r2SCAN meta-GGA predicts that BaMoCoP₂ in No. 119 has an energy above hull of 39 meV/atom, a cohesive energy of 4.64 eV/atom, a states at Fermi level of 0.64 per eV per atom, an unenhanced Sommerfeld coefficient of 7.60 mJ/(mol K²) and a density of 5.92 g/cm³.
PBEsol+DMFT predicts that DyFe₃B₂ in No. 191 (under +6.75% shear between [112̄0] and [0001]) has an electronic heat capacity coefficient γ of 27.966 mJ/(mol K²).
r2SCAN meta-GGA predicts that Pd₂CuIn in No. 123 has a lowest optical phonon at the zone centre (negative if imaginary) of 110.2 cm⁻¹, a mean linear thermal expansion coefficient at 300 K of 13.79 10⁻⁶/K, a mean Grüneisen parameter at 300 K of 2.403, a heat capacity at constant pressure at 300 K of 99.64 J/(mol K) and an entropy at 298.15 K of 151.28 J/(mol K).
r2SCAN+rVV10 predicts that amorphous Hf-Zr-Y-Si-O (cation ratio Hf:Zr:Y:Si = 54:27:10:9) (remark: a learned potential made the glass) has a vibrational entropy at 300 K of 2.35 k_B per atom and a zero-point energy of 70.4 meV/atom.
r2SCAN+U, quasi-harmonic to first order, at constant pressure, with the electrons' part, if any predicts that Pt₂TiO₆ in No. 62 has a heat capacity at constant pressure at 300 K by r2SCAN+U of 161.1 J/(mol K).
r2SCAN, harmonic, at constant volume predicts that Zr₃SiO₈ in No. 121 has a harmonic heat capacity at 298 K by r2SCAN of 211 J/(mol K).
PBEsol+DMFT gives ZrRhAl₅ in No. 123 ((100)-plane biaxial strain: -2.4%) an electronic heat capacity coefficient γ of 5.404 mJ/(mol K²).
r2SCAN meta-GGA predicts that Hf3IrAu2Al3 in P-62m has an energy above hull of 0.0 meV/atom, a cohesive energy of 5.68 eV/atom, a states at Fermi level of 0.41 per eV per atom, an unenhanced Sommerfeld coefficient of 8.64 mJ/(mol K²), a density of 12.5 g/cm³ and a formation energy with spin-orbit coupling of -0.849 eV/atom.
r2SCAN meta-GGA gives stannite-type CuZn₂GaSe₄ an isochoric heat capacity (50 K) of 65.6 J/(mol K), an isochoric heat capacity (100 K) of 132.0 J/(mol K), an isochoric heat capacity (200 K) of 177.6 J/(mol K), an isochoric heat capacity (298 K) of 188.8 J/(mol K), an isochoric heat capacity (600 K) of 196.8 J/(mol K) and an isochoric heat capacity (1000 K) of 198.4 J/(mol K).
PBEsol+DMFT predicts that HfCuIr₂Co₂Al₂ in No. 115 ((001)-plane biaxial strain: -3%) has an electronic heat capacity coefficient γ of 13.952 mJ/(mol K²).
r2SCAN meta-GGA predicts that La₄MgRu₂ in No. 1 has an energy above hull of 99 meV/atom, a cohesive energy of 4.48 eV/atom, a states at Fermi level of 0.69 per eV per atom, an unenhanced Sommerfeld coefficient of 11.34 mJ/(mol K²) and a density of 6.22 g/cm³.
PET-OMAD-S (machine-learned potential) gives MoSi2-type FeAl₂ in No. 139 a mean linear thermal expansion coefficient at 300 K of 11.11 10⁻⁶/K, a mean Grüneisen parameter at 300 K of 1.722, a heat capacity at constant pressure at 300 K of 65.07 J/(mol K) and an entropy at 298.15 K of 62.82 J/(mol K). When FeAl2 (phase not stated) is measured, the linear thermal expansion coefficient is 11.2 10⁻⁶/K (293 K).
r2SCAN+rVV10 predicts that amorphous SiN₀.₃₁₆ (ρ = 2.615 g/cm³) (remark: a learned potential made the glass) has a vibrational entropy at 300 K of 1.95 k_B per atom and a zero-point energy of 79.2 meV/atom.
PET-MAD, harmonic, at constant volume, on a structure that the potential relaxed and DFT didn't predicts that Y2Te2S in C2/m has a harmonic heat capacity at 298 K by a learned potential of 119.5 J/(mol K).
r2SCAN meta-GGA gives TaRuAs in No. 216 a lowest optical phonon at the zone centre (negative if imaginary) of 178.7 cm⁻¹, a mean linear thermal expansion coefficient at 300 K of 5.649 10⁻⁶/K, a mean Grüneisen parameter at 300 K of 1.590, a heat capacity at constant pressure at 300 K of 70.35 J/(mol K) and an entropy at 298.15 K of 91.11 J/(mol K).
PBEsol+DMFT gives Co₂RuSi₂ in No. 139 ((001)-plane biaxial strain: +2%) an electronic heat capacity coefficient γ of 22.590 mJ/(mol K²).
r2SCAN+rVV10 predicts that CaLa₃Y₂Se₆ in No. 12 has an energy above hull of 17 meV/atom, a cohesive energy of 5.51 eV/atom, a states at Fermi level of 0.46 per eV per atom, an unenhanced Sommerfeld coefficient of 13.0 mJ/(mol K²) and a density of 5.88 g/cm³.
r2SCAN meta-GGA gives LaMoO₄F in No. 12 a vibrational entropy (50 K) of 23.1 J/(mol K), a vibrational entropy (100 K) of 62.3 J/(mol K), a vibrational entropy (200 K) of 130.9 J/(mol K), a vibrational entropy (298 K) of 182.0 J/(mol K), a vibrational entropy (600 K) of 287.0 J/(mol K) and a vibrational entropy (1000 K) of 371.7 J/(mol K).
r2SCAN meta-GGA gives PaZrCo2 in Amm2 an energy above hull of 1 meV/atom, a cohesive energy of 5.64 eV/atom, a states at Fermi level of 0.73 per eV per atom, an unenhanced Sommerfeld coefficient of 6.92 mJ/(mol K²), a density of 10.67 g/cm³ and a formation energy with spin-orbit coupling of -0.296 eV/atom.
r2SCAN meta-GGA predicts that Ti₄NiAu in No. 123 has an energy above hull of 64 meV/atom, a cohesive energy of 4.80 eV/atom, a states at Fermi level of 0.63 per eV per atom, an unenhanced Sommerfeld coefficient of 8.88 mJ/(mol K²), a density of 7.87 g/cm³ and a formation energy with spin-orbit coupling of -0.339 eV/atom.
r2SCAN meta-GGA predicts that LaNiO₃ in No. 167 has an energy above hull of 0.0 meV/atom, a cohesive energy of 5.91 eV/atom, a states at Fermi level of 0.12 per eV per atom, an unenhanced Sommerfeld coefficient of 1.40 mJ/(mol K²) and a density of 7.24 g/cm³. Experiment gives LaNiO3 (R-3c) a Sommerfeld coefficient of 11.7 mJ/(mol K²) (on a single crystal) and a density of 7.219 g/cm³ (rhombohedral).
r2SCAN meta-GGA gives CaSbF₅ in No. 14 an isochoric heat capacity (50 K) of 36.4 J/(mol K), an isochoric heat capacity (100 K) of 82.6 J/(mol K), an isochoric heat capacity (200 K) of 133.0 J/(mol K), an isochoric heat capacity (298 K) of 152.6 J/(mol K), an isochoric heat capacity (600 K) of 168.7 J/(mol K) and an isochoric heat capacity (1000 K) of 172.2 J/(mol K).
r2SCAN meta-GGA gives Mn₈Co₂C in No. 47 an energy above hull of 158 meV/atom, a cohesive energy of 3.90 eV/atom, a states at Fermi level of 0.65 per eV per atom, an unenhanced Sommerfeld coefficient of 16.9 mJ/(mol K²) and a density of 7.04 g/cm³.
r2SCAN+U predicts that Sr₂CoO₄ in No. 139 has a states at Fermi level of 0.09 per eV per atom, an unenhanced Sommerfeld coefficient of 1.54 mJ/(mol K²) and a density of 5.38 g/cm³.